Simulation summary

Calculations on Ag3IrCl6F2 (space group C2/m) with r2SCAN yield an average volume per atom of 21.1 Å3/atom.

With r2SCAN, we obtain for Ti4IrZn (space group P4/mmm, no. 123) an average volume per atom of 15.7 Å3/atom.

With r2SCAN, we obtain for Rb2Cu2CrS4 (space group P42/mcm, no. 132) an average volume per atom of 22.8 Å3/atom.

Calculations on InGaSSe2 (space group R3m, no. 160) with HSE06+D3 yield an average volume per atom of 24.8 Å3/atom.

With r2SCAN, we obtain for SrAg5 (space group P6/mmm, no. 191) an average volume per atom of 21.6 Å3/atom. As measured, it has a volume of 21.47 Å³/atom (diffraction).

With r2SCAN, we obtain for Pd2CuAg6 (space group C2/m, no. 12) an average volume per atom of 16.1 Å3/atom.

Calculations on Mg5Pd (space group P-62m, no. 189) with revTPSS yield an average volume per atom of 19.4 Å3/atom.

Calculations on Li2CeCmMo4O16 (space group P-4, no. 81) with r2SCAN+U yield an average volume per atom of 13.0 Å3/atom.

With r2SCAN, we obtain for Ti3MnNi2Al3 (space group P-62m) an average volume per atom of 14.0 Å3/atom.

Calculations on Mn3Se2S (space group P63/mmc, no. 194) with r2SCAN+rVV10 yield an average volume per atom of 18.5 Å3/atom.

With r2SCAN, we obtain for L12 LaPd3 (space group Pm-3m) an average volume per atom of 18.6 Å3/atom. Experimentally, it has a volume of 18.85 Å³/atom (diffraction).

Calculations on Cm(NO3)(SO4)·3H2O (space group P21/m, no. 11) with r2SCAN+rVV10 yield an average volume per atom of 9.8 Å3/atom.

With r2SCAN, we obtain for Cu2SnS2Cl2 (space group R-3m, no. 166) an average volume per atom of 21.3 Å3/atom.

With r2SCAN, we obtain for RhPt7Bi2Sb2 (space group I4/mmm, no. 139) an average volume per atom of 20.8 Å3/atom.

With PET-OMat-S (machine-learned potential), we obtain for Ti3NbC2N2 (space group R3m, no. 160) an average volume per atom of 10.3 Å3/atom.

Calculations on K3Cu2VCl9 (space group P-3m1, no. 164) with r2SCAN+U yield an average volume per atom of 23.3 Å3/atom.

Calculations on AlSbSeCl4 (space group I-4, no. 82) with r2SCAN+rVV10 yield an average volume per atom of 27.6 Å3/atom.

Calculations on rock-salt YS (space group Fm-3m) with r2SCAN+D3 yield an average volume per atom of 20.8 Å3/atom. Experiment gives it a volume of 20.65 Å³/atom (diffraction).

Calculations on Au5Zn4Pb (space group P4/mmm, no. 123) with PBEsol yield an average volume per atom of 16.9 Å3/atom.

With r2SCAN, we obtain for Mg6In12Ga (space group R-3, no. 148) an average volume per atom of 24.2 Å3/atom.

With HSE06, we obtain for CoRu5Sn6 (space group C2/m) (-2.4% biaxial strain in the (001) plane) (remark: doubtful) an average volume per atom of 18.8 Å3/atom.

With AM05, we obtain for KYTe2 (space group P-3m1, no. 164) an average volume per atom of 35.4 Å3/atom.

Calculations on SnWS3Se (space group R3m, no. 160) with rVV10 yield an average volume per atom of 21.6 Å3/atom.

With r2SCAN, we obtain for Mg3MnPd6 (space group P21/m) an average volume per atom of 15.4 Å3/atom.